Calculated properties

Task: estimate the PBEsol+DMFT result for AgCo4 (#87) ((001) in-plane biaxial strain of -1.5%).
Answer: γ 105.40 mJ/(mol K²)

Task: estimate the PBEsol+DMFT result for Li2ScRuO6 (#225).
Answer: γ 9.99 mJ/(mol K²)

Q: What does PBEsol+DMFT give for a (001)-oriented Ni2Cu surface (#141) (10.5 Å thick)?
A: The γ is 48.78 mJ/(mol K²).

Task: estimate the PBEsol+DMFT result for a (100)-oriented CoSn4 surface (#125) (12.4 Å thick).
Answer: γ 7.590 mJ/(mol K²)

Task: estimate the PBEsol+DMFT result for SrNi2SiGe (#42).
Answer: γ 8.080 mJ/(mol K²)

Q: What does PBEsol+DMFT give for the (001) surface of ScPdSi (Pnma) (3.7 Å film)?
A: The γ is 7.236 mJ/(mol K²).

Q: What does PBEsol+DMFT give for Zr2Co (I4/mmm)?
A: The γ is 14.271 mJ/(mol K²).
When Zr2Co (I4/mcm) is measured, the Sommerfeld coefficient is 27.99 mJ/(mol K²) (at a low temperature, by calorimetry).

Task: estimate the PBEsol+DMFT result for TaMoCo5Pt (#5).
Answer: γ 32.896 mJ/(mol K²)